DFT results

1. BiS2 (space group P-1): HISS+SOC calculated energy gap 1.7 eV; vs experiment: BiS2 (C2/m): optical gap 1.1 eV (at an unstated temperature, by UV-Vis-NIR spectroscopy)
2. SrP3 (space group C2/m, monoclinic): DFT-r2SCAN calculated energy gap 0.0 eV
3. LaYSiSe (space group R3m): LAK calculated energy gap 0.0 eV
4. Cu2InBTe2Se2 (space group P1, triclinic): DFT-HSE06 calculated energy gap 1.6 eV
5. Na2ScGaBr6 (space group R3): DFT-HSE06 calculated energy gap 3.4 eV
6. AuAgIn2Te4 (space group Fmm2, orthorhombic): r2SCAN+D3(BJ) calculated energy gap 0.0 eV
7. Ti4CN (space group Imma): DFT-r2SCAN calculated energy gap 0.0 eV
8. Cs2AgCoCl6 (space group P-3m1, trigonal): DFT (LDA) calculated energy gap 0.6 eV